Computed values

formula  space group  system  measured  method  remark  result
orthorhombic Sc3InO (scandium indium oxide)  Imma  -  -  DFT (r2SCAN)  -  abs(C_Q) for O 0.885 MHz; highest ν_NQR(O) 0.253 MHz
scheelite-type BaMoO4  I41/a  +0.75% biaxial strain parallel to (001)  unstrained BaMoO4 (I41/a): band gap = 4.43 eV (Urbach fit of absorption edge)  hybrid DFT (HSE06)  -  theoretical direct band gap 5.566 eV
tetragonal Na5Nd4Si4O16F  I-4  S at the F position (S_{F}), defect formation energy minimized over growth conditions  -  r2SCAN with HSE06 band edges  further charges may be stable  defect formation energy at the valence band maximum (q = +3) -2.83 eV; defect formation energy at the valence band maximum (q = +2) -1.13 eV; defect formation energy at the valence band maximum (q = 0) 2.55 eV; defect formation energy at the valence band maximum (q = -1) 4.82 eV
orthorhombic Nb-V-Ni-Ir compound NbVNiIr  Pmmm  -  -  DFT (r2SCAN)  -  4d-projected local density of states at the Fermi level per eV per niobium atom 0.70; 3d-projected local density of states at the Fermi level per eV per vanadium atom 1.02; 3d-projected local density of states at the Fermi level per eV per nickel atom 0.40; 5d-projected local density of states at the Fermi level per eV per iridium atom 0.32
monoclinic RuAsTe  P21/c  Se at the Te position (Se_{Te}), defect formation energy minimized over growth conditions  -  r2SCAN with HSE06 band edges  -  E_form (E_F at midgap) 0.22 eV
tetragonal Nb-Ag compound NbAg3  P4/nmm  ε_[001] = -1.5%, uniaxial  -  r2SCAN-L  -  reflectance R at λ = 589 nm 69.11 %; refractive index at a wavelength of 589 nm 2.028; k at 589 nm 4.134; refractive index at a wavelength of 193 nm 0.928; k at 193 nm 1.721
rhombohedral Sc-Cu-Zn-Al compound ScCu4ZnAl2  R-3m  -  -  DFT (r2SCAN)  -  spectral extent of optical hyperbolicity 0.00 eV; average imaginary part of the interband relative permittivity (800–2500 nm) 30
La impurity on the Ti site at the interface between C54-phase TiSi2(111) and Si(001)  -  impurity sheet density 1.12×10¹⁴ cm⁻²  -  DFT (r2SCAN)  a lone dopant may differ; an idealized interface; this method failed its lab check  impurity segregation energy at the interface with respect to bulk TiSi2 (C54) -4.57 eV; change in electron barrier height upon doping -0.08 eV
tetragonal SrAgSeF  P4/nmm  (101)-oriented surface, top layer Sr, then AgF, from the bulk band edges  -  DFT (r2SCAN)  -  E_vac − E_VBM 3.44 eV
monoclinic HfO2  -  H-N pair (H_{i}–N_{i})  -  hybrid DFT (HSE06)  the host may rearrange around H_i–N_i(-4); H_i–N_i(-4) may not be converged; H_i–N_i can rearrange into a lower defect; N_i(-3) can rearrange into a lower defect; the host may rearrange around N_i(-3); N_i can rearrange into a lower defect  complex binding energy (isolated defects minus complex) for Fermi energy at the conduction band edge -0.30 eV
tetragonal Cd-La-In compound Cd2La3In  P4/mmm  -  -  DFT (PBEsol)  -  modulus of rigidity (Hill average) 15.48 GPa; VRH Young's modulus 42.06 GPa; elastic stiffness c11 53.84 GPa; elastic stiffness c12 44.58 GPa; elastic stiffness c13 47.67 GPa; elastic stiffness c33 60.85 GPa
tetragonal Y-Ti-Al compound YTiAl  I4/mmm  -  -  DFT (r2SCAN)  -  largest site-resolved magnetic moment 0.83 μB; magnetization 0.24 T; magnitude of the spin polarisation of the Fermi-level density of states 34 %; FM stabilisation energy against the most favourable competing order 7 meV per magnetic atom